Calculations on LaBiAl2O6 in No. 44 (-3% uniaxial deformation along [100]) with DFT (r2SCAN) yield an average volume per atom of 10.8 A^3/atom. Calculations on PtAu2ZrO5 in No. 5 with DFT (r2SCAN) yield an average volume per atom of 14.8 A^3/atom. Calculations on Ru4GeSi in P4/mmm with hybrid DFT (HSE06) yield an average volume per atom of 14.8 A^3/atom. With MACE-MPA-0+D3(BJ) (machine-learned potential), we obtain for CuNbO3 in No. 14 an average volume per atom of 11.4 A^3/atom. As measured, CuNbO3 (C2/m) has a volume of 13.54 Å³/atom (diffraction). Calculations on Ni5CuAl4 in No. 123 with DFT (r2SCAN) yield an average volume per atom of 11.5 A^3/atom. Calculations on Ba3SrS4 in Cmmm with r2SCAN+rVV10 yield an average volume per atom of 31.3 A^3/atom. With DFT (PBEsol), we obtain for paramelaconite (Cu4O3) (-1.5% uniaxial deformation along [100]) (remark: doubtful) an average volume per atom of 11.7 A^3/atom. In the lab, unstrained Cu4O3 (I41/amd) shows a volume of 12.09 Å³/atom (diffraction). With CHGNet 0.3.0 (machine-learned potential), we obtain for La4PSbAs2 in No. 65 (biaxial ε∥ = -1.5%, (001) plane) an average volume per atom of 29.6 A^3/atom.